harmonic phonons in HSE06 (as a correction to r²SCAN's, with PBEsol's Born charges) gives pyrochlore Gd2Hf2O7 a vibrational contribution to the entropy at T = 298 K at the HSE06 level of 264 J/(mol K), a lattice heat capacity at 298 K from HSE06 harmonic phonons of 219 J/(mol K), a first phononic band gap edge ratio ω_top/ω_bottom from HSE06 (1 when there is no gap) of 1.1, a HSE06 hybrid-functional frequency of the top Gamma-point mode excluding the LO shift of 795 1/cm, a frequency of the most unstable phonon mode in HSE06 (negative, or 0 if all modes are stable) of 0 1/cm and a lowest HSE06 optical phonon frequency at Γ (negative if imaginary) of 25 1/cm. As measured, it has a heat capacity of 224.2 J/(mol K) (298.15 K, adiabatic calorimetry) and a highest zone-centre phonon of 767 cm⁻¹ (powder, Raman).
r²SCAN+rVV10 gives NbRuTe2 (P21/c, no. 14) an E above hull of 94 meV atom⁻¹, a cohesive energy of 4.98 eV/atom, a density of states at the Fermi level of 0.84 per eV per atom, an unrenormalised electronic heat capacity coefficient of 7.92 mJ/(mol K²), a crystallographic density Dx of 7.81 g cm⁻³ and a formation energy with SOC of -0.351 eV/atom.
DFT (r2SCAN) gives CaLaIn (P63/mmc, no. 194) an E above hull of 0.0 meV atom⁻¹, a cohesive energy of 3.37 eV/atom, a density of states at the Fermi level of 0.15 per eV per atom, an unrenormalised electronic heat capacity coefficient of 1.08 mJ/(mol K²) and a crystallographic density Dx of 5.05 g cm⁻³.
DFT (r2SCAN) predicts that La2GaSi (Amm2) has an E above hull of 0.0 meV atom⁻¹, a cohesive energy of 4.62 eV/atom, a density of states at the Fermi level of 0.50 per eV per atom, an unrenormalised electronic heat capacity coefficient of 4.72 mJ/(mol K²) and a crystallographic density Dx of 5.76 g cm⁻³.
DFT (r2SCAN) predicts that TbCoSi (Pnma, no. 62) has an E above hull of 50 meV atom⁻¹, a density of states at the Fermi level of 0.58 per eV per atom, an unrenormalised electronic heat capacity coefficient of 4.11 mJ/(mol K²), a crystallographic density Dx of 8.16 g cm⁻³ and a net magnetic moment excluding 4f moments of 0.00 μB per formula unit.
DFT (r2SCAN) predicts that Au2ZrGa (I4/mmm) has an E above hull of 90 meV atom⁻¹, a cohesive energy of 4.31 eV/atom, a density of states at the Fermi level of 0.46 per eV per atom, an unrenormalised electronic heat capacity coefficient of 4.28 mJ/(mol K²), a crystallographic density Dx of 12.68 g cm⁻³ and a formation energy with SOC of -0.486 eV/atom.
DFT (r2SCAN) predicts that Sc6Fe2Pd (Immm, no. 71) has an E above hull of 84 meV atom⁻¹, a cohesive energy of 4.37 eV/atom, a density of states at the Fermi level of 0.92 per eV per atom, an unrenormalised electronic heat capacity coefficient of 19.53 mJ/(mol K²) and a crystallographic density Dx of 4.56 g cm⁻³.
DFT (r2SCAN) predicts that HfZrAgAu (P4mm, no. 99) has an E above hull of 0.0 meV atom⁻¹, a cohesive energy of 4.95 eV/atom, a density of states at the Fermi level of 0.51 per eV per atom, an unrenormalised electronic heat capacity coefficient of 4.84 mJ/(mol K²), a crystallographic density Dx of 12.16 g cm⁻³ and a formation energy with SOC of -0.377 eV/atom.
r²SCAN+rVV10 predicts that SiAs2Te4 (R-3m, no. 166) has an E above hull of 113 meV atom⁻¹, a cohesive energy of 2.93 eV/atom, a density of states at the Fermi level of 0.03 per eV per atom, an unrenormalised electronic heat capacity coefficient of 0.56 mJ/(mol K²), a crystallographic density Dx of 6.09 g cm⁻³ and a formation energy with SOC of 0.072 eV/atom.
DFT (r2SCAN) gives ScNiGe (Pnma, no. 62) a heat capacity at 50 K and constant volume of 15.6 J/(mol K), a heat capacity at 100 K and constant volume of 43.2 J/(mol K), a heat capacity at 200 K and constant volume of 64.2 J/(mol K), a heat capacity at 298 K and constant volume of 69.6 J/(mol K), a heat capacity at 600 K and constant volume of 73.5 J/(mol K) and a heat capacity at 1000 K and constant volume of 74.4 J/(mol K).
DFT (r2SCAN) predicts that YNb2Ru3 (P4/mmm, no. 123) has an E above hull of 5 meV atom⁻¹, a cohesive energy of 6.33 eV/atom, a density of states at the Fermi level of 0.37 per eV per atom, an unrenormalised electronic heat capacity coefficient of 5.16 mJ/(mol K²) and a crystallographic density Dx of 9.26 g cm⁻³.
DFT (r2SCAN) gives MnFeB2 (Pmn21, no. 31) an E above hull of 22 meV atom⁻¹, a cohesive energy of 5.43 eV/atom, a density of states at the Fermi level of 0.42 per eV per atom, an unrenormalised electronic heat capacity coefficient of 3.92 mJ/(mol K²) and a crystallographic density Dx of 6.67 g cm⁻³.
DFT (r2SCAN) predicts that a-Fe0.84Sn0.16 (remark: a learned potential made the glass; some cells are partly ordered) has a vibrational entropy at 300 K of 3.88 k_B per atom and a zero-point vibrational energy of 33.2 meV atom⁻¹.
r²SCAN+rVV10 gives glassy aluminum silicon oxynitride (Al0.5Si0.5O1.5N0.167) (remark: a learned potential made the glass) a vibrational entropy at 300 K of 1.59 k_B per atom and a zero-point vibrational energy of 99.0 meV atom⁻¹.
DFT (PBEsol) predicts that SnPtO4 (P2/m, no. 10) has a minimum optical phonon frequency ω_min at the Γ point (imaginary modes negative) of 124.6 1/cm, an isotropically averaged linear thermal expansion coefficient (TEC) at 300 K of 5.703 ×10⁻⁶ K⁻¹, a thermodynamic Grüneisen parameter γth at 300 K of 1.222, a Cp (300 K) of 110.22 J/(mol K) and an entropy at 298.15 K of 106.92 J/(mol K).
DFT (r2SCAN) gives HfO2 (P42/nmc, no. 137) an entropy of lattice vibrations at 50 K of 5.7 J/(mol K), an entropy of lattice vibrations at 100 K of 18.3 J/(mol K), an entropy of lattice vibrations at 200 K of 42.3 J/(mol K), an entropy of lattice vibrations at 298 K of 62.7 J/(mol K), an entropy of lattice vibrations at 600 K of 107.4 J/(mol K) and an entropy of lattice vibrations at 1000 K of 143.7 J/(mol K). In experiments on HfO2 (phase not stated), the standard entropy is 59.3 J/(mol K) (298 K).